Crystal & Symmetry & Functional & net spin moment [Bohr magnetons per atom] & expt. \\
\hline
GdNaS$_2$ & R-3m & DFT (r2SCAN) & 0.00 & saturation moment per atom = 1.8 μB (powder, 0.5 K, SQUID magnetometry) \\